Simulation summary

At the PET-MAD-S 1.6 (machine-learned potential) level, Cs2KLa3Se6 [C2/m] shows a volume of 35.1 Å³/atom.
According to MACE-MPA-0 (machine-learned potential), TaIrCoNi [I-4m2] has a lowest optical phonon at the zone centre (negative if imaginary) of 110.7 cm⁻¹.
According to r2SCAN, L21 MnFe2Si has a shear modulus of 138 GPa and a Young's modulus of 344 GPa.
At the r2SCAN+rVV10 with HSE06 band edges level, the point defect F_Te in ordered AgGa0.5Al0.5Te2 [I-4] (in the growth that favours it most) shows a formation energy with Fermi level at valence band top (charge +1) of 1.76 eV, a formation energy with Fermi level at valence band top (charge 0) of 2.56 eV and a formation energy with Fermi level at valence band top (charge -1) of 3.12 eV.
At the r2SCAN level, Pd4BaP2 [Cmmm] shows a shear modulus of 22.6 GPa, a Young's modulus of 62.1 GPa, a Poisson ratio of 0.37, a density of 7.72 g/cm³, a hydrostatic bulk modulus of 80.4 GPa and a universal anisotropy index of 4.7.
Experiment gives HfSe2 (P-3m1) a band gap of 1.13 eV (n-type). At the B1WC level, HfSe2 [P21/c] shows a computed band gap of 1.36 eV.
At the r2SCAN+D3(BJ)-ATM level, W4MoTa3 [Cmmm] shows a density of states within about 0.2 eV of the Fermi level of 0.493 states/eV per atom.
At the r2SCAN+rVV10 level, rhombohedral Sb2Se3 shows a rms displacement at 298 K (Sb, c) of 0.152 Å, a rms displacement at 298 K (Sb, perpendicular to c) of 0.114 Å, a rms displacement at 298 K (Se, c) of 0.116 Å and a rms displacement at 298 K (Se, perpendicular to c) of 0.112 Å.
In the lab, unstrained Ir3Ti (Pm-3m) shows a volume of 14.36 Å³/atom (diffraction). At the OFR2 level, L12 Ir3Ti (+2% biaxial strain in the (001) plane) shows a volume of 14.5 Å³/atom.
According to r2SCAN, TlCaZrF7 [Cmcm] has a formation energy of -3.72 eV/atom.
According to r2SCAN, NbBO4 [I41/amd] (at 600 K) has a cubic forces at classical thermal displacements percent of harmonic of 14, a four phonon percent of heat carrying phonons scattering of 5 and a tunnelling percent of conductivity of 5.
According to HSE06, the point defect Cl_O in AlLu3O6 [Cmc21] (site 4a at 0 0.46 0.71) has a transition level above valence band (+1/0) of 5.15 eV, a transition level below conduction band (+1/0) of 0.64 eV, a transition level above valence band (0/-1) of 5.26 eV and a transition level below conduction band (0/-1) of 0.53 eV.
At the HSE06 level, Ag2BaSiTe3Se [Cm] shows an electronic permittivity of 7.35, a refractive index of 2.71, a birefringence of 0.290, a reflectance below the gap of 0.213 and an electronic polarisability of 39.0 Å³ per formula unit.
At the LDA level, Ge2Sn5Si [Cmm2] (-1.5% biaxial strain in the (001) plane) shows a density of states within about 0.2 eV of the Fermi level of 0.123 states/eV per atom.
According to r2SCAN, RhTiBaP2 [I-4m2] has an electrons per atom (filled shells, Ba 5p) of 6.0, a band centre from the Fermi level (filled shells, Ba 5p) of -13.86 eV, an electrons per atom (filled shells, Ti 3d) of 2.9, a band centre from the Fermi level (filled shells, Ti 3d) of -2.23 eV, an electrons per atom (filled shells, Rh 4d) of 8.4 and a band centre from the Fermi level (filled shells, Rh 4d) of -2.91 eV.
At the r2SCAN level, Fe6MgP4 [P-6m2] shows a formation energy of -0.38 eV/atom.